DFT results

MnTaO4 (C2/m), at 600 K by r2SCAN+U → κ_lat 3.9 W/mK, lattice thermal conductivity without isotope scattering 3.9 W/mK, κ_lat (grain size 100 nm) 3.0 W/mK, lattice component of thermal diffusivity 1.3 mm²/s, volumetric heat capacity at constant volume 2.97 MJ/(m³ K), mode-heat-capacity-weighted average anharmonic linewidth as a percentage of frequency 5.8
zinc(II) nitrate (Zn(NO3)2) (I-42d) by r2SCAN+U+rVV10 → magnetization M 0.0 Bohr magnetons per atom
Cu2Mn(PO4)2 (P1) by r2SCAN+U → cell volume per atom 11 Å3/atom
Ir2PtGe4 (C2/m) by r²SCAN → bulk modulus B 137 GPa
Ca2Rh4ZnGa3 (P-4m2) by r²SCAN → reflectivity for light of wavelength 450 nm 55 %, reflectivity for light of wavelength 550 nm 58 %, reflectivity for light of wavelength 633 nm 61 %, reflectivity for light of wavelength 650 nm 62 %
scheelite-type barium tungsten oxide (I4_1/a), -2.4% uniaxial strain along [001] by HSE → lattice parameter a 5.699 angstrom, c lattice constant 12.41 angstrom, mass density 6.347 g/cc, mean nearest-neighbor separation 1.939 angstrom, shortest O–X distance (X in the first shell) 1.783 angstrom, largest O–ligand distance in the first coordination shell 1.783 angstrom [experimental value: unstrained BaWO4 (H0_4 type, tetragonal, I41/a): a = 5.6, c = 12.639 Å (X-ray diffraction); unstrained BaWO4 (tetragonal, I41/a): density = 6.4 g/cm³]
Ti4MoTe4 (I4/m), (210) surface plane by GGA-PBEsol → E_vac − EF 3.6 eV
D022 VPt3 by r2SCAN+D3 (remark: in its own antiferromagnetic order) → magnetization M 0.0 Bohr magnetons per atom [experimental value: saturation moment per atom = 0.025 μB (4.2 K, high-field magnetization to 150 kOe)]
CsInSn2F8 (P-1) by r2SCAN + spin-orbit coupling → SOC-induced valence-band spin splitting 0.00 meV, valence-band linear Rashba/Dresselhaus spin-splitting coefficient 0.00 eV Å, SOC-induced conduction-band spin splitting 0.00 meV, spin-splitting strength α in the conduction band 0.00 eV Å
Hg2ZnS3 (Cmc21), holes by HSE06 + spin-orbit coupling → Seebeck coefficient S at T = 900 K and doping concentration 1e+18 cm⁻³ 698 uV/K, Seebeck coefficient S at T = 900 K and doping concentration 1e+19 cm⁻³ 502 uV/K, Seebeck coefficient S at T = 900 K and doping concentration 1e+20 cm⁻³ 307 uV/K, Seebeck coefficient S at T = 900 K and doping concentration 1e+21 cm⁻³ 137 uV/K
film of SrHg(110) (Pm-3m) on BAs(110) (F-43m) by r2SCAN+rVV10 (remark: this method failed a lab check: work of separation) → ideal work of separation 1.40 J m-2
MgGaAlSe4 (I-4) by r2SCAN+rVV10 → shear elastic modulus 21.3 GPa, Young's modulus E 54.2 GPa, Poisson's ratio ν 0.27, mass density 4.12 g/cc, inverse volume compressibility 39.9 GPa, universal anisotropy index A^U 1.3
Sn4Bi2P (R-3m), (10-11) surface, 11.0 Å film by r²SCAN → surface energy γ 0.4 J m-2
Y5Hg2Te2 (Cmce), (100) surface plane by r2SCAN+rVV10 → E_vac − EF 3.6 eV
Y4MgRuZn2 (R-3m) by r²SCAN → unscreened Drude ħω_p 3.36 eV, minimum unscreened plasma energy over polarizations 2.60 eV, lowest plasmon energy 12.23 eV, solar absorptance of an opaque sample 44 %, luminous transmittance T_lum for a 10 nm thin film 27 %, hyperbolic window width 0.00 eV
LiTa3O8 (C2/c), O_{i} defect by r2SCAN with HSE06 band edges → ε(3+/2+) − Ev 0.82 eV, Ec − ε(3+/2+) 4.12 eV, ε(2+/1+) − Ev 1.14 eV, Ec − ε(2+/1+) 3.80 eV, ε(1+/0) − Ev 1.76 eV, Ec − ε(1+/0) 3.18 eV
C18H24N2O10S2 (P-1) by r2SCAN+rVV10 shifted to the HSE06 gap → refractive index for 589 nm light polarised at an angle of 21° to the b-axis 1.58, RI at 589 nm (vibration direction 36° from a) 1.82, index of refraction at 589 nm for light polarized 29° from the c-axis 1.97
AsP5 (Cm) by rev-vdW-DF2 (remark: doubtful: the gap is so narrow that the bands may be inverted) → mh* (harmonic average over directions) 0.423 m0
AcGaWO6 (P312) by r²SCAN → Vzz at the Ga nucleus -0.51 ×10²¹ V/m², electric field gradient asymmetry η at the gallium nucleus 0.00, absolute value of eQV_zz/h at the gallium nucleus 2.11 MHz, highest nuclear quadrupole resonance frequency of gallium 1.05 MHz, Vzz at the Ac nucleus -12.8 ×10²¹ V/m², electric field gradient asymmetry η at the actinium nucleus 0.00
CuZnP2O7 (C2) by HSE → maximum magnitude of the atomic-sphere moment μ(Cu) 0.80 μB
NbN (Fm-3m) by GGA-PBEsol → elastic modulus C33 741 GPa, elastic modulus C44 79.5 GPa, elastic modulus C66 79.5 GPa [experimental value: C44 = 117 GPa (295 K, neutron scattering)]
Os2B3 (P6_3/mmc), Mo_{Os} defect, 1 in 16 by PET-MAD-S 1.6 (machine-learned potential) → substitution energy E_sub -0.4 eV
interstitial chlorine segregated at the NiSi2(001)/Si(001) interface, 1.69×10¹⁴ per cm² by r²SCAN (remark: another sort of site lies lower; a lone dopant may differ; an idealized interface; this method failed its lab check) → E(impurity at interface) − E(impurity in bulk Si) -1.73 eV, interfacial segregation energy relative to bulk NiSi2 -4.27 eV, E(impurity in NiSi2) − E(impurity in Si) 2.54 eV, electron Schottky barrier height shift, doped minus undoped 0.24 eV
CaZn2Al3 (P6/mmm) by r²SCAN (remark: metallic, and in good metals electrons carry most of the heat) → B/G 2.15, longitudinal sound velocity 5.44 km/s, S-wave velocity VS 2.92 km/s, average acoustic velocity 3.26 km/s, characteristic Debye temperature Θ 366 K, κph,min 0.89 W/mK
PdAl2 (Fm-3m), (110) surface plane by r²SCAN → E_vac − EF 4.6 eV
hcp barium metal, started as hcp by DFT-LDA → calculated band gap 0.0 eV [experimental value: Ba (phase not stated): band gap = 0 eV (metallic, no gap)]
Zr6Ir7Ga16 (Fm-3m) by r²SCAN → reflectivity for light of wavelength 450 nm 55 %, reflectivity for light of wavelength 550 nm 54 %, reflectivity for light of wavelength 633 nm 50 %, reflectivity for light of wavelength 650 nm 49 %
Li(NH3)I (Cmc2_1), p-type conduction by HSE06 + spin-orbit coupling → highest power factor normalised by the relaxation time at 300 K 7.8 ×10¹⁰ W/(m K² s), highest power factor normalised by the relaxation time at 600 K 18 ×10¹⁰ W/(m K² s), highest power factor normalised by the relaxation time at 900 K 24 ×10¹⁰ W/(m K² s)
C11H7Br2N5O6 (P-1) by r2SCAN+rVV10 → E above hull 434 meV per atom, cohesive energy (E_coh) 4.86 eV/atom, mass density 2.16 g/cc
Na2CdSnS4 (C2), on the r2SCAN+rVV10 structure by PBEsol with ACBN0's U's → calculated band gap 3.1 eV
Th6IrCl15 (Im-3m) by HSE → calculated band gap 1.7 eV
ordered CuIn0.5Al0.5Se2 (I-4) by r²SCAN → mass density 5.27 g/cc, decomposition energy (negative if stable) 4 meV per atom, cohesive energy (E_coh) 3.64 eV/atom